Q: What does HSE06 hybrid DFT give for rhombohedral SrHf₄(PO₄)₆ (R3̄)?
A: The computed smallest direct gap is 7.08 eV, the computed band gap including spin-orbit coupling is 7.05 eV and the computed E_g^dir (with SOC) is 7.06 eV.

Task: estimate the r2SCAN meta-GGA result for PdCuAuIn (F-43m).
Answer: real dielectric function ε_1(633 nm) -8.1 and Im(ε) at 633 nm 4.4

Q: What does r²SCAN+rVV10 give for triclinic CuIBr₅ (P1̄)?
A: The absolute local spin moment on Cu including SOC is 0.39 Bohr magnetons.

Task: estimate the r2SCAN meta-GGA result for triclinic GdTa₃O₉ (P1̄).
Answer: computed bandgap energy 3.32 eV

Q: What does r²SCAN + SOC give for triclinic C₁₆H₁₆Cl₂N₄ (P1̄)?
A: The E_g (r2SCAN+SOC) is 2.91 eV.

Q: What does r2SCAN meta-GGA give for trigonal Co₇Au₂ (P3̄1m) (at the lattice parameters of Pd₇Au₂)?
A: The density of states within about 0.2 eV of the Fermi energy is 0.866 states/eV per atom, the near-E_F spin polarization is -68.81 % and the maximum local spin moment is 2.196 Bohr magnetons.

Q: What does HSE06 hybrid DFT give for triclinic Ca₂Fe(BO₃)₂ (P1̄)?
A: The computed smallest direct gap is 3.92 eV.

Q: What does rVV10 give for rock-salt LaAs (Fm-3m)?
A: The V/N is 30.3 Å3/atom.
Experimentally, it has a volume of 28.72 Å³/atom (diffraction).